[r2SCAN meta-GGA] Li2BeF4 (R-3): K/G = 2.91, longitudinal sound velocity vL = 6.00 km/s, vt = 2.91 km/s, average speed of sound = 3.27 km/s, Debye temperature (ΘD) = 442 K, minimum lattice thermal conductivity κ_min = 1.4 W m-1 K-1
[HSE06 with spin-orbit coupling where it matters, averaged at 300 K, over all directions] Cu2MgSiSe4 (Pmn21): average effective mass of holes with the HSE06 hybrid functional = 0.76 m0
[r²SCAN+DMFT at 600 K] Nb2O3 (C2/c): share of the density of states projected onto magnetic ions at the poorer gap edge in dynamical mean-field theory (0 if there is no gap or a wide band sets it) = 0.00 %
[PBEsol+D3] In2Ga3Al3P8 (P3m1) (remark: doubtful: it includes the strain energy of another functional's geometry): heat of formation = -0.38 eV per atom
[r²SCAN shifted to the HSE06 gap with spin–orbit coupling] LiSrIrH6 (F-43m): long-wavelength refractive index = 1.94, ion-clamped dielectric constant = 3.75, 589 nm refractive index = 1.98, Abbe's number = 32, direct-transition absorption onset at α = 1 × 10⁴ cm⁻¹ = 5.18 eV, computed offset of the absorption onset above the band gap = 0.70 eV
[DFT (PBEsol)] rhombohedral perovskite LaAlO3, -1.6% uniaxial strain along [0001]: softest optical mode frequency at q = 0 (negative if unstable) = 66.36 cm⁻¹, κl,avg (300 K) = 10.33 W m-1 K-1, κL perpendicular to c at room temperature = 9.552 W m-1 K-1, κph ∥ c at room temperature = 11.90 W m-1 K-1, average lattice thermal conductivity of the isotopically pure crystal at room temperature = 10.34 W m-1 K-1; vs experiment: unstrained LaAlO3 (R-3c): thermal conductivity 9 W/(m K) (295 K), thermal conductivity 0.32 W/(cm K) (single crystal, substrate at superconducting YBCO bolometer operating temperature), thermal conductivity 11.5 W/(m K) (295 K, dc heated bar)
[r2SCAN meta-GGA] SrAg2V4O12 (P4/nbm), Sr 3d core level, reference: strontium, in space group 225: BE relative to the VBM = 131.42 eV, chemical shift of the core level = -2.78 eV, initial-state CLS = -4.56 eV, final-state part of the XPS binding energy shift = 1.78 eV
[r²SCAN with HSE06 band edges] Sr2TiO3F2 (P4/nmm), oxygen vacancy, site 4f at 0.75 0.25 0.29 (remark: further charges may be stable): (2+/+) defect level above the top of the valence band = 2.48 eV, (2+/+) defect level below the bottom of the conduction band = 1.48 eV, (+/0) defect level above the top of the valence band = 3.21 eV, (+/0) defect level below the bottom of the conduction band = 0.75 eV
[HSE06 hybrid DFT] BiInO3 (Pnma): computed band gap = 3.69 eV
[r2SCAN meta-GGA] Ti4SnSb (I4mm): net magnetic moment μ = 0.00 μB/atom
[r2SCAN meta-GGA] La2O2(O2) (C2/m): hole band mass in a direction inclined at 36° to [100] = 2.5 m0, hole eff. mass (b direction) = 2.6 m0, mh* (36° from c*) = 9.7 m0
[DFT (PBEsol)] ordered BaS0.25Se0.75 (R-3m) (remark: without LO-TO splitting): ω_max(Γ) = 210 cm⁻¹
[r²SCAN+rVV10] SrCuMnTe3 (P21/m): Vzz(Sr) = 1.21 ×10²¹ V/m², asymmetry parameter of the electric field gradient at Sr = 0.50, Sr NQCC (absolute value) = 8.96 MHz, highest NQR transition frequency for Sr = 1.46 MHz, Vzz(Cu) = 0.98 ×10²¹ V/m², asymmetry parameter of the electric field gradient at Cu = 0.68
[LAK] BAl4As4Sb (I-4m2): atomic volume = 22.9 Å^3/atom
[SevenNet-l3i5 (machine-learned potential)] YNaOS (R-3m): atomic volume = 18.2 Å^3/atom
[r²SCAN with spin–orbit coupling] NbFeB2 (Pnma): orbital moment μL of Nb for b-axis magnetisation = -0.002 Bohr magnetons, orbital moment μL of Fe for b-axis magnetisation = 0.046 Bohr magnetons, Nb orbital moment for magnetization along the a axis = 0.001 Bohr magnetons
[r2SCAN meta-GGA] Heusler Ru2TiAl (Fm-3m): computed band gap = 0.00 eV
[SG4] GaAlPSb (Pmc21) (remark: without LO-TO splitting): ω_max(Γ) = 436 cm⁻¹
[r²SCAN+rVV10] tantalum pentoxide (100) with a nickel(111) overlayer: interface spacing = 1.67 Å
[r²SCAN+rVV10] Ba4As2O(001) deposited on sodium iodide (100): interface separation energy = 0.336 J m-2, closest atomic contact across the interface = 2.94 Å, interface dipole (ID) = -1.69 eV
[r2SCAN meta-GGA] LiCuP2S6 (P42/m): heat of formation = -0.49 eV per atom
[r2SCAN meta-GGA] SrMoPO2 (P4/mmm): density = 5.225 g/cm³, average distance from each atom to its closest neighbor = 2.261 Å, a-axis length = 4.030 Å, length of lattice vector c = 4.823 Å, average distance from the P site to its 2 nearest neighbors = 2.412 Å
[r2SCAN meta-GGA] Zr3Pt4 (R-3), (14-50) surface, ending in Pt over Zr: isotropic surface stress f (tensile positive) = 3.2 N/m
[r2SCAN meta-GGA] Y2Ti2O7 (Cmc21) (remark: signs depend on the cell's orientation): piezoelectric matrix element e15 (stress-charge form) = -1.05 C/m², piezoelectric matrix element e24 (stress-charge form) = 2.92 C/m², piezoelectric matrix element e31 (stress-charge form) = -0.77 C/m², piezoelectric matrix element e32 (stress-charge form) = -0.18 C/m², piezoelectric matrix element e33 (stress-charge form) = -2.59 C/m²
[r2SCAN meta-GGA] Ti4BN3 (Pm-3m) (remark: without LO-TO splitting): ω_max(Γ) = 659 cm⁻¹
[PBEsol+SOC] Lu3ZrAs4 (Cmmm), on the lattice of Y3ZrAs4: mean density of states in a window of roughly ±0.2 eV centred on EF = 0.257 states/eV per atom
[r2SCAN meta-GGA] Cu3AuS2 (R32), +4.5% uniaxial strain along [0001]: computed direct band gap = 1.459 eV
[r2SCAN meta-GGA] LaNb2O6 (C2/m): elongation of the Wulff shape = 1.33, equilibrium crystal shape (ECS) flatness = 1.245, Wulff area fraction of the main facet family = 31 %, average surface energy γ_avg of the Wulff particle = 0.75 J m-2, E_f of a 5 nm nanoparticle = -3.053 eV per atom
[HSE06 hybrid DFT] BiAs0.75V0.25O4 (I41/a), random solid solution: computed band gap = 3.80 eV
[r²SCAN+U] MgVAs2O7 (P21/c): number of electrons in occupied 2p states per O atom = 5.0, occupied O 2p band center relative to the valence band maximum = -3.81 eV
[r²SCAN+rVV10 with HSE06 band edges] MgHgCd2Se4 (I-42m), cadmium vacancy (remark: further charges may be stable): ZPL position for electron capture by a center of charge -1 = 0.69 eV, Franck-Condon shift dFC for capture of an electron by a center of charge -1 = 0.56 eV, mean phonon energy ħω for electron capture at q = -1 = 15 meV, lower bound on the Huang–Rhys factor S for electron capture in charge state -1 = 37.2, classical CC-diagram barrier to nonradiative electron trapping by a defect of charge -1 = 0.01 eV
[PBEsol with spin–orbit coupling] Hf3N (P6322): (1/ρ)(dρ/dT) at room temperature = 0.37 % per K, specific electrical resistance at 77 K = 10 μΩ·cm, electrical resistivity ρ at room temperature of a 8 nm wire oriented along the most favourable of the three axes = 61 μΩ·cm, current-weighted MFP at room temperature = 6.8 nm, transport relaxation time τtr (Drude model, 300 K) = 19 fs, electronic thermal conductivity LσT at room temperature (Wiedemann–Franz) = 12 W m-1 K-1